PBEsol, quasi-harmonic to first order, at constant pressure, with the electrons' part, if any predicts that tetragonal Pd2TmSi2 in I4/mmm has a constant-pressure heat capacity at 300 K calculated with PBEsol of 118.0 J/(mol K). PBEsol, quasi-harmonic to first order, at constant pressure, with the electrons' part, if any gives trigonal PdMgBiRbO6 in P312 a constant-pressure heat capacity at 300 K calculated with PBEsol of 198 J/(mol K). In experiments on Ni2Ca (Fd-3m), the Sommerfeld coefficient is 18 mJ/(mol K²) (by relaxation calorimetry, on a single crystal). PBEsol with the coupling to phonons predicts that C15 Ni2Ca in Fd-3m has an electronic specific heat coefficient γ of 9.35 mJ/(mol K²). In the lab, Ti (P63/mmc) shows a linear thermal expansion coefficient of 8.6 10⁻⁶/K (polycrystal, 298 K, CRC Handbook value), a Grüneisen parameter of 1.09 (zero-pressure value), a heat capacity of 24.8 J/(mol K) (α, 293 K) and a standard entropy of 30.7 J/(mol K) (hexagonal, 298 K). PBEsol gives α-Ti in P63/mmc a minimum optical phonon frequency ω_min at the Γ point (imaginary modes negative) of 126.5 1/cm, a coefficient of linear expansion at 300 K averaged over the three principal axes of 7.444 10⁻⁶/K, an overall Grueneisen parameter (T = 300 K) of 1.104, a molar heat capacity at constant pressure and 300 K of 24.31 J/(mol K) and a S at 298.15 K of 31.73 J/(mol K). Experimentally, RbBr (Fm-3m) has a linear thermal expansion coefficient of 36.9 10⁻⁶/K (NaCl structure, 300 K, X-ray), a Grüneisen parameter of 1.43 (NaCl structure, 298 K, thermal expansion data), a heat capacity of 52.8 J/(mol K) (298.15 K, evaluated compilation) and a standard entropy of 25.9 cal/(mol K) (298 K). PBEsol gives rock-salt RbBr in Fm-3m a coefficient of linear expansion at 300 K averaged over the three principal axes of 39.03 10⁻⁶/K, an overall Grueneisen parameter (T = 300 K) of 1.601, a molar heat capacity at constant pressure and 300 K of 52.18 J/(mol K) and a S at 298.15 K of 108.16 J/(mol K). As measured, ZnSnAs2 (I-42d) has a standard entropy of 163.7 J/(mol K) and a heat capacity of 96.4 J/(mol K). PBEsol, harmonic predicts that ZnSnAs2 in P-4m2 (element: Sn) has a PBEsol first phonon gap edge ratio (upper/lower, 1 if gapless) of 1, a ZPE (PBEsol) of 28.7 meV per atom, a vibrational entropy at 298 K (PBEsol) of 146.8 J/(mol K), a harmonic C_v(298 K) from PBEsol of 94.4 J/(mol K), an average Sn vibrational frequency (PBEsol) of 131 1/cm and a single-axis r.m.s. vibration amplitude of tin at 298 K calculated with the PBEsol functional of 0.100 Å. PBEsol gives tetragonal AlCu2Co in P4/mmm a minimum optical phonon frequency ω_min at the Γ point (imaginary modes negative) of 175.8 1/cm, a coefficient of linear expansion at 300 K averaged over the three principal axes of 11.72 10⁻⁶/K, an overall Grueneisen parameter (T = 300 K) of 1.852, a molar heat capacity at constant pressure and 300 K of 93.96 J/(mol K) and a S at 298.15 K of 109.48 J/(mol K). In the lab, Al3Ti (I4/mmm) shows a standard entropy of 92.4 J/(mol K) (powder, 298.15 K, adiabatic calorimetry). PET-OMAD-S (machine-learned potential) gives D022 Al3Ti a S at 298.15 K of 91.68 J/(mol K). PET-OMAD-S (machine-learned potential) gives rhombohedral RhSc in R-3m a coefficient of linear expansion at 300 K averaged over the three principal axes of 10.14 10⁻⁶/K, an overall Grueneisen parameter (T = 300 K) of 1.764, a molar heat capacity at constant pressure and 300 K of 47.50 J/(mol K) and a S at 298.15 K of 62.88 J/(mol K). In the lab, FeF2 (P42/mnm) shows a standard entropy of 87 J/(mol K) (298.15 K, evaluated compilation) and a heat capacity of 68.1 J/(mol K) (298 K). harmonic phonons (r²SCAN+U, with PBEsol+U's Born charges) predicts that rutile FeF2 has a first phononic bandgap edge ratio f_upper/f_lower from r2SCAN+U (1 when there is no gap) of 1, a zero-point vibrational energy (ZPVE) calculated with r2SCAN+U of 48.0 meV per atom, a lattice vibrational entropy at 298 K from r²SCAN+U harmonic phonons of 73.8 J/(mol K) and a harmonic lattice specific heat at T = 298 K at the r²SCAN+U level of 64.5 J/(mol K). a learned potential, harmonic, on a structure that the potential relaxed and DFT didn't gives orthorhombic Li2CsCl3 in Imm2 (element: Cs) an upper-to-lower edge frequency ratio of the lowest phonon band gap (machine-learning potential, 1 if no gap) of 1.43, an E_ZP (ML potential) of 34.6 meV per atom, a vibrational contribution to the entropy at T = 298 K (ML potential) of 211.2 J/(mol K), an average vibrational frequency of Cs from a machine-learning potential of 56 1/cm and a one-dimensional root-mean-square displacement of cesium at 298 K (MLIP) of 0.163 Å. a learned potential, harmonic, at constant volume, on a structure that the potential relaxed and DFT didn't predicts that monoclinic Rh3Te4 in C2/m (element: Te) has a MLIP harmonic C_V(298 K) of 165.2 J/(mol K).